How well do first-principles methods describe zircon (ZrSiO4)?

Young's modulus
- lab: 210 GPa (zircon)
- lab: 207 GPa (zircon, ceramic, sintered, 5-15% porosity)
- lab: 195 GPa (zircon, ceramic, 298 K, monolithic, average of four samples, flexure load-deflection)
- calculated, MACE-MPA-0+D3(BJ) (machine-learned potential): 245.3 GPa
- calculated, DFT (r2SCAN): 276 GPa
- calculated, hybrid DFT (HSE06): 278 GPa
- calculated, B3LYP: 271 GPa
- calculated, r²SCAN+D3: 280 GPa
- calculated, revPBE+D3: 259 GPa
- calculated, r²SCAN+rVV10: 279 GPa
- calculated, DFT-LDA: 278 GPa
- calculated, PBE0: 279 GPa
- calculated, BEEF-vdW: 252 GPa
- calculated, DFT (PBEsol): 264.3 GPa
- calculated, PBE+D3: 260 GPa
- calculated, RPBE: 237 GPa
- calculated, optB88-vdW: 262 GPa

C12
- lab: 68.1 GPa (single crystal, 295 K, adiabatic)
- lab: 70.3 GPa (zircon, single crystal, nonmetamict)
- lab: 69.2 GPa (zircon)
- calculated, vdW-DF3-opt2: 65.3 GPa
- calculated, DFT-LDA: 74.4 GPa
- calculated, PET-OMAD-S (machine-learned potential): 63.05 GPa
- calculated, PBE+D3: 63.3 GPa
- calculated, SCAN: 66.2 GPa
- calculated, DFT (r2SCAN): 66.3 GPa
- calculated, hybrid DFT (HSE06): 66.32 GPa
- calculated, DFT (PBEsol): 68.03 GPa
- calculated, DFT (PBE): 58.4 GPa
- calculated, revPBE+D3: 62.7 GPa
- calculated, PBE0: 66.7 GPa
- calculated, optB88-vdW: 63.6 GPa
- calculated, BEEF-vdW: 54.1 GPa
- calculated, rVV10: 60 GPa

Density
- lab: 4.7 g/cm³ (zircon, mineral)
- lab: 4.669 g/cm³ (zircon, 298 K, X-ray diffraction)
- lab: 4.68 g/cm³ (zircon (high))
- calculated, r²SCAN+D4: 4.66 g/cm³
- calculated, DFT (r2SCAN): 4.63 g/cm³
- calculated, DFT (PBE): 4.529 g/cm³
- calculated, r²SCAN+rVV10: 4.66 g/cm³
- calculated, r²SCANh: 4.67 g/cm³
- calculated, PBE0: 4.66 g/cm³
- calculated, r²SCAN0: 4.71 g/cm³
- calculated, DFT (PBEsol): 4.644 g/cm³
- calculated, hybrid DFT (HSE06): 4.66 g/cm³
- calculated, DFT-LDA: 4.759 g/cm³

Transverse speed of sound
- lab: 4.828 km/s (zircon, single crystal, 298 K, Hill average from single-crystal elastic constants, ultrasonic pulse)
- calculated, rigid-ion Morse (force field): 5.045 km/s
- calculated, MACE-MPA-0+D3(BJ) (machine-learned potential): 4.552 km/s
- calculated, SevenNet-0 (machine-learned potential): 4.495 km/s
- calculated, DFT (PBEsol): 4.678 km/s
- calculated, PET-OMAD-S (machine-learned potential): 4.622 km/s
- calculated, r²SCAN, from the elastic constants: 4.79 km/s
- calculated, DFT-LDA: 4.736 km/s
- calculated, DFT (r2SCAN): 4.815 km/s
- calculated, hybrid DFT (HSE06): 4.812 km/s

Lattice thermal conductivity at 300 K
- lab: 5.02 W/(m K) (thermal conductivity, zircon, ceramic, 298 K)
- lab: 6.1 W/(m K) (thermal conductivity, zircon, ceramic)
- lab: 0.05 W/(cm K), or 5 W/(m K) (thermal conductivity, zircon, ceramic)
- calculated, DFT (r2SCAN): 22.19 W/(m K)
- calculated, DFT (PBEsol): 20.96 W/(m K)
- calculated, Slack's formula on r²SCAN's elastic constants: 15.5 W/(m K)
- calculated, Boltzmann equation in r²SCAN: 21.52 W/(m K)
- calculated, PET-OMAD-S (machine-learned potential): 20.99 W/(m K)
- calculated, Boltzmann equation in the hybrid HSE06, by the Boltzmann equation in HSE06: 20.85 W/(m K)
- calculated, PET-OMat-S+D3(BJ) (machine-learned potential): 19.36 W/(m K)
- calculated, PET-MAD-S 1.6+D3(BJ) (machine-learned potential): 23.42 W/(m K)
- calculated, Boltzmann equation in the hybrid HSE06: 20.84 W/(m K)
- calculated, Boltzmann equation in PET-MAD, on a structure that the potential relaxed and DFT didn't, by the Boltzmann equation in a learned potential: 23.39 W/(m K)

C13
- lab: 150.2 GPa (zircon)
- lab: 149.5 GPa (zircon, single crystal, nonmetamict)
- lab: 154.2 GPa (zircon, single crystal, 298 K)
- lab: 160 GPa (zircon, 293 K, resonant ultrasound spectroscopy)
- calculated, DFT (r2SCAN): 154.2 GPa
- calculated, r²SCAN+D4: 155 GPa
- calculated, r²SCANh: 158 GPa
- calculated, rev-vdW-DF2: 145 GPa
- calculated, DFT (PBE): 143 GPa
- calculated, optB88-vdW: 145 GPa
- calculated, hybrid DFT (HSE06): 155.9 GPa
- calculated, DFT-LDA: 157 GPa
- calculated, PBE0: 157 GPa
- calculated, LAK: 154 GPa
- calculated, r²SCAN0: 163 GPa
- calculated, MS2: 154 GPa
- calculated, DFT (PBEsol): 149.7 GPa
- calculated, revPBE+D3: 145 GPa

C44
- lab: 113.6 GPa (zircon)
- lab: 113.1 GPa (single crystal, 295 K, adiabatic)
- lab: 113.3 GPa (zircon)
- calculated, revPBE+D3: 103 GPa
- calculated, vdW-DF3-opt2: 105 GPa
- calculated, rVV10: 101 GPa
- calculated, vdW-DF-cx: 105 GPa
- calculated, hybrid DFT (HSE06): 111.1 GPa
- calculated, revTPSS: 104 GPa
- calculated, LAK: 108 GPa
- calculated, rev-vdW-DF2: 104 GPa
- calculated, PBE+D3: 103 GPa
- calculated, DFT (r2SCAN): 110.3 GPa
- calculated, DFT (PBEsol): 103.8 GPa
- calculated, vdW-DF2: 98.2 GPa
- calculated, PBE0: 111 GPa
- calculated, DFT-LDA: 108 GPa

Debye temperature
- lab: 718 K (single crystal, from elastic constants, mean sound speed from measured single-crystal elastic constants)
- lab: 725 K (zircon, derived from elastic constants)
- calculated, MACE-MPA-0+D3(BJ) (machine-learned potential): 677.4 K
- calculated, rigid-ion Morse (force field): 756.1 K
- calculated, r²SCAN, from the elastic constants: 708 K
- calculated, PET-OMAD-S (machine-learned potential): 692.9 K
- calculated, DFT (PBEsol): 701.1 K
- calculated, DFT (r2SCAN): 720.5 K
- calculated, DFT-LDA: 715.8 K
- calculated, SevenNet-0 (machine-learned potential): 666.1 K
- calculated, hybrid DFT (HSE06): 721.6 K

Entropy at 300 K
- lab: 84 J/(mol K) (standard entropy, zircon, 298 K)
- lab: 20.2 cal/(mol K) (standard entropy, zircon, 298 K)
- calculated, DFT (r2SCAN): 83.4 J/(K mol ZrSiO4)
- calculated, DFT (PBEsol): 86.34 J/(K mol ZrSiO4)
- calculated, DFT-LDA: 84.24 J/(K mol ZrSiO4)
- calculated, PET-OMAD-S (machine-learned potential): 87 J/(K mol ZrSiO4)

C66
- lab: 48.2 GPa (zircon)
- lab: 48.5 GPa (zircon, single crystal, nonmetamict)
- lab: 48.3 GPa (zircon, single crystal, 298 K, nonmetamict)
- lab: 49 GPa (single crystal, 295 K, adiabatic)
- calculated, DFT (PBE): 46.8 GPa
- calculated, HSE06+D3: 49.1 GPa
- calculated, hybrid DFT (HSE06): 49.7 GPa
- calculated, rev-vdW-DF2: 46 GPa
- calculated, vdW-DF-cx: 45.8 GPa
- calculated, B3LYP: 50.7 GPa
- calculated, DFT (r2SCAN): 49 GPa
- calculated, DFT-LDA: 46.7 GPa
- calculated, vdW-DF3-opt2: 45.9 GPa
- calculated, r²SCAN+rVV10: 48.3 GPa
- calculated, PBE0: 49.7 GPa
- calculated, r²SCANh: 49.9 GPa
- calculated, DFT (PBEsol): 46.3 GPa
- calculated, r²SCAN+D4: 48.9 GPa